Q: What does PBEsol give for CaCd2ZnTe4 (space group R3m) (remark: without LO-TO splitting)?
A: The top zone-centre optical mode is 221 cm-1.

Q: What does PET-MAD-S 1.6 (machine-learned potential) give for Zr$_{12}$In$_2$BiAs (space group Fm$\bar{3}$, #202) (remark: without LO-TO splitting)?
A: The top zone-centre optical mode is 206 cm-1.

Q: What does r²SCAN give for Sr$_2$ScO$_3$Cl (space group P4/nmm, #129) (remark: without LO-TO splitting)?
A: The top zone-centre optical mode is 660 cm-1.

Q: What does PET-OMat-S (machine-learned potential) give for Sc$_2$Ni$_2$Si (space group Immm, #71) (remark: without LO-TO splitting)?
A: The top zone-centre optical mode is 379 cm-1.

Q: What does PBEsol give for NaSnP (space group R3m, #160) (remark: without LO-TO splitting)?
A: The top zone-centre optical mode is 308 cm-1.

Task: estimate the PBEsol result for Nb$_3$HfCN$_3$ (space group I4mm, #107) (remark: without LO-TO splitting).
Answer: top zone-centre optical mode 648 cm-1

Task: estimate the HSE06 result for AlB$_3$N$_3$P (space group R3m, #160) (remark: without LO-TO splitting).
Answer: top zone-centre optical mode 1176 cm-1

Q: What does r2SCAN+D3(BJ) give for TeP$_2$O$_6$F$_2$ (space group P$\bar{3}$, #147) (+0.5% (0001) biaxial strain) (remark: without LO-TO splitting)?
A: The top zone-centre optical mode is 1068 cm-1.

Q: What does HSE06 give for AgCuF6 (space group P312) (remark: without LO-TO splitting)?
A: The top zone-centre optical mode is 528 cm-1.

Q: What does r²SCAN give for Sn$_5$Ge$_4$C$_3$ (space group P3m1, #156) (remark: without LO-TO splitting)?
A: The top zone-centre optical mode is 692 cm-1.

Q: What does PBEsol give for ZnPt$_2$In (space group Pmm2, #25) (remark: without LO-TO splitting)?
A: The top zone-centre optical mode is 196 cm-1.

Task: estimate the HSE06 result for Ni$_3$SnN (space group Pm$\bar{3}$m, #221) (-1.5% (111) biaxial strain) (remark: doubtful: the k-mesh, or the interpolation on it, may be too coarse; without LO-TO splitting).
Answer: top zone-centre optical mode 552 cm-1

Task: estimate the PBEsol result for HfTi3N2 (space group Amm2) (remark: without LO-TO splitting).
Answer: top zone-centre optical mode 631 cm-1

Task: estimate the r2SCAN+U result for Ca$_2$CrO$_3$(PO$_4$) (space group Cm, #8) (remark: without LO-TO splitting).
Answer: top zone-centre optical mode 1064 cm-1

Task: estimate the HSE06+D3 result for CO$_2$ (space group Pbcn, #60) (at p = 1.5 GPa) (remark: without LO-TO splitting).
Answer: top zone-centre optical mode 2471 cm-1
Measurements on CO2 (alpha-CO2 (cubic), Pa-3) find a highest zone-centre phonon of 2344 cm⁻¹ (film, 65 K, infrared transmission spectroscopy).

Q: What does HSE06 give for BaMgAsH (space group P4/nmm, #129) (remark: without LO-TO splitting)?
A: The top zone-centre optical mode is 819 cm-1.